DFT results

Within r²SCAN, SrMg2RhZn (space group No. 123) is found to have an energy above hull of 74 meV/atom, a cohesive energy of 2.70 eV/atom, a states at Fermi level of 0.46 per eV per atom, an unenhanced Sommerfeld coefficient of 5.45 mJ/(mol K²) and a density of 4.18 g/cm³.
Nb2V3Ru (space group No. 166) was studied in r²SCAN, where its energy above hull equals 0.0 meV/atom, its cohesive energy equals 5.78 eV/atom, its states at Fermi level equals 0.72 per eV per atom, its unenhanced Sommerfeld coefficient equals 10.26 mJ/(mol K²) and its density equals 8.02 g/cm³.
Within r²SCAN, rhombohedral LaNiO3 is found to have an energy above hull of 0.0 meV/atom, a cohesive energy of 5.91 eV/atom, a states at Fermi level of 0.12 per eV per atom, an unenhanced Sommerfeld coefficient of 1.40 mJ/(mol K²) and a density of 7.24 g/cm³. Experimentally, LaNiO3 (R-3c) has a Sommerfeld coefficient of 11.7 mJ/(mol K²) (on a single crystal) and a density of 7.219 g/cm³ (rhombohedral).
Within r²SCAN, NiIr5 (space group No. 38) is found to have an energy above hull of 83 meV/atom, a cohesive energy of 6.64 eV/atom, a states at Fermi level of 1.02 per eV per atom, an unenhanced Sommerfeld coefficient of 14.46 mJ/(mol K²), a density of 20.53 g/cm³ and a formation energy with spin-orbit coupling of 0.070 eV/atom.
Within r²SCAN, MgCu2Au8 (space group No. 12) is found to have an energy above hull of 13 meV/atom, a cohesive energy of 3.52 eV/atom, a states at Fermi level of 0.28 per eV per atom, an unenhanced Sommerfeld coefficient of 7.4 mJ/(mol K²), a density of 15.87 g/cm³ and a formation energy with spin-orbit coupling of -0.170 eV/atom.
Within r²SCAN, Mn5Al (space group No. 12) is found to have an energy above hull of 8 meV/atom, a cohesive energy of 3.40 eV/atom, a states at Fermi level of 0.52 per eV per atom, an unenhanced Sommerfeld coefficient of 7.38 mJ/(mol K²) and a density of 5.80 g/cm³.
Pd4Au3Sb (space group I4/mmm) was studied in r²SCAN, where its energy above hull equals 40 meV/atom, its cohesive energy equals 3.87 eV/atom, its states at Fermi level equals 0.33 per eV per atom, its unenhanced Sommerfeld coefficient equals 6.32 mJ/(mol K²), its density equals 14.2 g/cm³ and its formation energy with spin-orbit coupling equals -0.220 eV/atom.
Hf6Co16Si7 (space group No. 225) was studied in r²SCAN, where its energy above hull equals 0.0 meV/atom, its cohesive energy equals 5.66 eV/atom, its states at Fermi level equals 0.39 per eV per atom, its unenhanced Sommerfeld coefficient equals 26.4 mJ/(mol K²), its density equals 10.17 g/cm³ and its formation energy with spin-orbit coupling equals -0.608 eV/atom.
BaCa4Ag5 (space group P4/mmm) was studied in r²SCAN, where its energy above hull equals 39 meV/atom, its cohesive energy equals 2.73 eV/atom, its states at Fermi level equals 0.72 per eV per atom, its unenhanced Sommerfeld coefficient equals 17.0 mJ/(mol K²) and its density equals 5.22 g/cm³.
Zr3Rh2AuZn3 (space group No. 189) was studied in r²SCAN, where its energy above hull equals 15 meV/atom, its cohesive energy equals 4.63 eV/atom, its states at Fermi level equals 0.64 per eV per atom, its unenhanced Sommerfeld coefficient equals 13.50 mJ/(mol K²), its density equals 9.37 g/cm³ and its formation energy with spin-orbit coupling equals -0.663 eV/atom.
Within r²SCAN, ThB12 (space group No. 225) is found to have an energy above hull of 27 meV/atom, a cohesive energy of 6.43 eV/atom, a states at Fermi level of 0.12 per eV per atom, an unenhanced Sommerfeld coefficient of 3.6 mJ/(mol K²), a density of 5.48 g/cm³ and a formation energy with spin-orbit coupling of -0.256 eV/atom.
Sc4AsS2 (space group Cmcm) was studied in r²SCAN, where its energy above hull equals 11 meV/atom, its cohesive energy equals 5.23 eV/atom, its states at Fermi level equals 0.54 per eV per atom, its unenhanced Sommerfeld coefficient equals 8.96 mJ/(mol K²) and its density equals 3.94 g/cm³.
Pd3Ag13 (space group No. 38) was studied in r²SCAN, where its energy above hull equals 5 meV/atom, its cohesive energy equals 3.15 eV/atom, its states at Fermi level equals 0.27 per eV per atom, its unenhanced Sommerfeld coefficient equals 10.1 mJ/(mol K²) and its density equals 10.67 g/cm³.
Within r²SCAN, TaRh2 (space group Cmmm) is found to have an energy above hull of 0.0 meV/atom, a cohesive energy of 6.92 eV/atom, a states at Fermi level of 0.40 per eV per atom, an unenhanced Sommerfeld coefficient of 2.85 mJ/(mol K²), a density of 14.38 g/cm³ and a formation energy with spin-orbit coupling of -0.640 eV/atom.
Ni6Cu5Ga (space group No. 71) was studied in r²SCAN, where its energy above hull equals 61 meV/atom, its cohesive energy equals 4.22 eV/atom, its states at Fermi level equals 0.62 per eV per atom, its unenhanced Sommerfeld coefficient equals 17.6 mJ/(mol K²) and its density equals 9.28 g/cm³.
Within r²SCAN, W3Al2Si4 (space group No. 5) is found to have an energy above hull of 0.0 meV/atom, a cohesive energy of 5.80 eV/atom, a states at Fermi level of 0.37 per eV per atom, an unenhanced Sommerfeld coefficient of 7.92 mJ/(mol K²), a density of 9.54 g/cm³ and a formation energy with spin-orbit coupling of -0.253 eV/atom.
Within r²SCAN, Ba2AgZn3 (space group No. 69) is found to have an energy above hull of 27 meV/atom, a cohesive energy of 2.12 eV/atom, a states at Fermi level of 0.62 per eV per atom, an unenhanced Sommerfeld coefficient of 8.82 mJ/(mol K²) and a density of 5.59 g/cm³.
Within r²SCAN, YPtAg (space group No. 2) is found to have an energy above hull of 91 meV/atom, a cohesive energy of 5.03 eV/atom, a states at Fermi level of 0.42 per eV per atom, an unenhanced Sommerfeld coefficient of 2.97 mJ/(mol K²), a density of 10.61 g/cm³ and a formation energy with spin-orbit coupling of -0.783 eV/atom.
Hf3ZrN (space group Immm) was studied in r²SCAN, where its energy above hull equals 112 meV/atom, its cohesive energy equals 6.65 eV/atom, its states at Fermi level equals 0.89 per eV per atom, its unenhanced Sommerfeld coefficient equals 10.45 mJ/(mol K²), its density equals 11.47 g/cm³ and its formation energy with spin-orbit coupling equals -0.735 eV/atom.
YPd5Ga (space group No. 123) was studied in r²SCAN, where its energy above hull equals 50 meV/atom, its cohesive energy equals 4.65 eV/atom, its states at Fermi level equals 0.29 per eV per atom, its unenhanced Sommerfeld coefficient equals 4.83 mJ/(mol K²) and its density equals 9.73 g/cm³.
V2NiGe (space group No. 11) was studied in r²SCAN, where its energy above hull equals 36 meV/atom, its cohesive energy equals 4.80 eV/atom, its states at Fermi level equals 0.57 per eV per atom, its unenhanced Sommerfeld coefficient equals 5.40 mJ/(mol K²) and its density equals 7.61 g/cm³.
Within r2SCAN+rVV10, RbCeCoSe3 (space group No. 63) is found to have an energy above hull of 19 meV/atom, a cohesive energy of 4.47 eV/atom, a states at Fermi level of 0.41 per eV per atom, an unenhanced Sommerfeld coefficient of 5.82 mJ/(mol K²) and a density of 5.02 g/cm³.
Within r²SCAN, Mn2Pt6B (space group No. 225) is found to have an energy above hull of 0.0 meV/atom, a cohesive energy of 5.73 eV/atom, a states at Fermi level of 0.41 per eV per atom, an unenhanced Sommerfeld coefficient of 8.73 mJ/(mol K²), a density of 16.35 g/cm³ and a formation energy with spin-orbit coupling of -0.500 eV/atom.
Within r²SCAN, Ni5ZnAl2 (space group No. 65) is found to have an energy above hull of 0.0 meV/atom, a cohesive energy of 4.45 eV/atom, a states at Fermi level of 0.24 per eV per atom, an unenhanced Sommerfeld coefficient of 4.48 mJ/(mol K²) and a density of 7.61 g/cm³.